PbB5O7F3 (space group Cmc21) / r2SCAN / largest shear thickness coupling k2: 5.0 % / largest clamped film e31f: 0.38 C/m² / largest harvesting figure: 1.9 GPa
CsCd2Cl5 (space group #63) / r2SCAN+rVV10 / mean Bader basin volume (Cs): 34.4 Å³ / mean Bader basin volume (Cd): 16.4 Å³ / mean Bader basin volume (Cl): 30.1 Å³
NiPdSi (space group P-62m), electrons / r2SCAN+SOC (remark: The undoped crystal's own electrons and holes change the coefficient by 10 μV/K or more up to 10²¹ per cm³ at 300 K, up to 10²¹ at 600 K and up to 10²¹ at 900 K, and the second set's often at heavier doping and lower temperature too. Those values, of which some even have their sign reversed, hang on the overlap, and on giving electrons and holes the same relaxation time) / Seebeck coefficient at 600 K (doping 1e+18 per cm³): 18 μV/K / Seebeck coefficient at 600 K (doping 1e+19 per cm³): 18 μV/K / Seebeck coefficient at 600 K (doping 1e+20 per cm³): 18 μV/K / Seebeck coefficient at 600 K (doping 1e+21 per cm³): 18 μV/K
BP (100)/NaCl (100), fit 2 / r2SCAN+rVV10 / shortest distance across: 3.06 Å
ZrIrAl (space group Pnma) / r2SCAN / bulk modulus: 170 GPa
PdPt4Au (space group #123) / r2SCAN / interband ε2 (3 eV): 11 / interband ε2 (5 eV): 4.5
Ce3TiSb5 (space group P63/mcm), Bi substituting for Sb (8-fold site), 1 in 20 / r2SCAN (remark: doubtful: it includes the strain energy of another functional's geometry) / substitution energy: -0.8 eV
Co7Ni2 (space group P-31m) / r2SCAN+SOC / orbital moments (spins along c, Ni): 0.044 μB / orbital moments (spins along [1 −1 0], Ni): 0.040 μB
iron vanadate (space group #2) / r2SCAN+U+rVV10 / elastic constant (C45): -9.9 GPa / elastic constant (C46): 3.6 GPa / elastic constant (C56): -4.8 GPa
quartz-type BAsO4 (space group P3121), at 600 K / r2SCAN / lattice thermal conductivity: 5.2 W/(m K) / isotopically pure lattice thermal conductivity: 5.2 W/(m K) / lattice thermal conductivity in 100 nm grains: 3.7 W/(m K) / lattice thermal diffusivity: 1.5 mm²/s / isochoric heat capacity: 3.37 MJ/(m³ K) / heat capacity weighted anharmonic linewidth percent of frequency: 2.8
monoclinic Ga2S3 (space group Cc) / RPBE / lattice constant a: 11.729 Å / lattice constant b: 6.690 Å / lattice constant c: 7.220 Å / cell angle β: 121.12 degrees [measured: a = 11.117 Å (monoclinic ordered metal-deficient zinc blende, Cc setting, powder XRD, on the paper's own axes)]
Na2Al2SeS3 (space group #5) / PET-MAD-S 1.6 (machine-learned potential) / lowest optical phonon at the zone centre (negative if imaginary): 84.07 cm⁻¹